DFT results

We ran r²SCAN on Ga2SSi [I-42d, tetragonal] (300 K) and found that its phonon frequency below which 50% of the heat is carried for a grain size of 100 nm is 68 cm⁻¹ and its phonon frequency below which 90% of the heat is carried for a grain size of 100 nm is 130 cm⁻¹. We ran r²SCAN+rVV10 on As4CdGe2Mg [I-4, tetragonal] and found that its magnetic moment is 0.0 μB per atom. We ran evGW0@r²SCAN on Al2MnO6Sn [R3, rhombohedral] and found that its calculated band-gap energy is 3.7 eV. When a missing O atom (v_O) in K2Zn(H2P2O7)2·2H2O [P-1, triclinic] (2i, frac. coords. 0.05 0.21 0.77, growth conditions minimizing the defect's E_form) is calculated with r²SCAN with HSE06 band edges (remark: further charges may be stable), the formation energy at the VBM for charge state +2 is -3.89 eV and the formation energy at the VBM for charge state 0 is 1.68 eV. We ran r²SCAN on NSSc4Se2 [P2/m, monoclinic] and found that its elastic constant C46 is 15.6 GPa. When zircon-type HoO4V is calculated with r²SCAN, the compression modulus is 148 GPa. When HoO4V (I41/amd) is measured, the bulk modulus is 143 GPa (powder, high-pressure X-ray diffraction in argon). We ran r²SCAN on Ru2Si2U [I4/mmm, tetragonal] and found that its calculated band-gap energy is 0.0 eV. Experimentally, it has a band gap of 0 eV (a metal, no gap). When B2CSc2 [R-3m, rhombohedral] is calculated with r²SCAN, the V/N is 11 Å^3/atom.